First-principles data

Within r2SCAN with HSE06 band edges, a fluorine-site vacancy in Sr3B6O11F2 (P21, #4) (site 2a at 0.34 0.44 0.9) (remark: further charges may be stable) is found to have an emission width at 300 K (hole capture at charge 0) of 0.65 eV.
Within r2SCAN meta-GGA, Cu3PSe3S (Cm, #8) is found to have a rms displacement along one axis at 0 K (Cu) of 0.053 Å, a rms displacement along one axis at 0 K (P) of 0.047 Å, a rms displacement along one axis at 0 K (Se) of 0.042 Å and a rms displacement along one axis at 0 K (S) of 0.051 Å.
calcioaravaipaite (Ca2PbAlF9) (at 300 K) was studied in r2SCAN+rVV10, where its frequency below which heat is carried in 100 nm grains (50%) equals 70 cm-1 and its frequency below which heat is carried in 100 nm grains (90%) equals 322 cm-1.
HgZnSe2 (Cm, #8) was studied in HSE06+SOC, where its undoped conductivity over relaxation time (600 K) equals 0.00084 ×10¹⁸ per Ω m s and its undoped conductivity over relaxation time (900 K) equals 0.025 ×10¹⁸ per Ω m s.
Within r2SCAN meta-GGA, monoclinic Ca2Nb2O7 (at 600 K) is found to have a lattice thermal conductivity within one 100 nm grain (a) of 2.1 W/(m K), a lattice thermal conductivity within one 100 nm grain (b) of 1.6 W/(m K) and a lattice thermal conductivity within one 100 nm grain (c) of 1.2 W/(m K).
monoclinic ZnAs2 was studied in HSE06+D3, where its calculated least direct gap equals 0.97 eV. When it is measured, the band gap is 0.98 eV (300 K, exciton line in transmission plus binding energy).
Interstitial O in BaLa2PtO5 (P4/mbm) was studied in r2SCAN with HSE06 band edges (remark: further charges may be stable), where its unpaired electrons (charge 0) equals 0.00, its unpaired electrons (charge -1) equals 1 and its unpaired electrons (charge -2) equals 0.00.
Sc3SiTe2 (P-3m1) was studied in r2SCAN+rVV10, where its shear modulus equals 44 GPa and its Young's modulus equals 110 GPa.
BaGeOF4 (Pbcm, #57) (at 600 K) was studied in r2SCAN meta-GGA, where its median speed (heat carriers along the best direction) equals 2.1 km/s and its median lifetime (heat carriers along the best direction) equals 1.1 ps.
Ti3Pd2Pt3 (Immm, #71) was studied in r2SCAN meta-GGA, where its reflectance (450 nm) equals 52 %, its reflectance (550 nm) equals 51 %, its reflectance (633 nm) equals 51 % and its reflectance (650 nm) equals 52 %.
rhombohedral Ca3SiO5 (R3m, #160) (-0.5% uniaxial strain along [0001]) was studied in DFT (PBEsol), where its lowest optical phonon at the zone centre (negative if imaginary) equals 69.54 cm⁻¹, its mean electronic relative permittivity equals 3.281, its long-wavelength refractive index (mean over directions) equals 1.811 and its birefringence (extraordinary less ordinary index) equals 0.002. As measured, unstrained Ca3SiO5 (hatrurite, R3m) has a size of the birefringence of 0.006 (at 589 nm, approximate value, natural mineral). As measured, unstrained Ca3SiO5 (hexagonal, R3m) has a refractive index of 1.716 (at 589 nm, along c).
Within r2SCAN+U, Rb3MnO4 (C2, #5) is found to have an effective density of valence states at 300 K of 6.4e+20 per cm³, a distance to the next valence band of its spin of 0.03 eV and a distance to the valence top of the other spin of 1.17 eV.